Calculated properties

r²SCAN+rVV10 predicts that KNaSiF6 (F-43m) (remark: without LO-TO splitting) has a highest-frequency Γ mode without LO–TO splitting of 726 1/cm.
r2SCAN meta-GGA predicts that tetragonal magnesium indium selenide (P-42m, #111) (remark: without LO-TO splitting) has a highest-frequency Γ mode without LO–TO splitting of 290 1/cm.
PET-MAD-S 1.6+D3(BJ) (machine-learned potential) predicts that ZnGeN2 (R-3m) (remark: without LO-TO splitting) has a highest-frequency Γ mode without LO–TO splitting of 683 1/cm. Measurements on ZnGeN2 (Pna21) find a highest zone-centre phonon of 785.9 cm⁻¹ (single crystal, polarized micro-Raman).
DFT (PBEsol) predicts that CSi5 (I-4m2) (remark: without LO-TO splitting) has a highest-frequency Γ mode without LO–TO splitting of 585 1/cm.
DFT (PBEsol) predicts that cubic niobium monoselenide (Pm-3m, #221) (remark: without LO-TO splitting) has a highest-frequency Γ mode without LO–TO splitting of 301 1/cm.
SevenNet-0+D3(BJ) (machine-learned potential) predicts that TiSnS4 (P-3m1) (+1.6% biaxial strain in the (0001) plane, other dimensions held) (remark: without LO-TO splitting) has a highest-frequency Γ mode without LO–TO splitting of 325 1/cm.
DFT (PBEsol) predicts that rock-salt rubidium hydride (remark: without LO-TO splitting) has a highest-frequency Γ mode without LO–TO splitting of 432 1/cm.
r2SCAN meta-GGA gives monoclinic Pb2(C2O4)Cl2 (C2/m, #12) (remark: without LO-TO splitting) a highest-frequency Γ mode without LO–TO splitting of 1649 1/cm.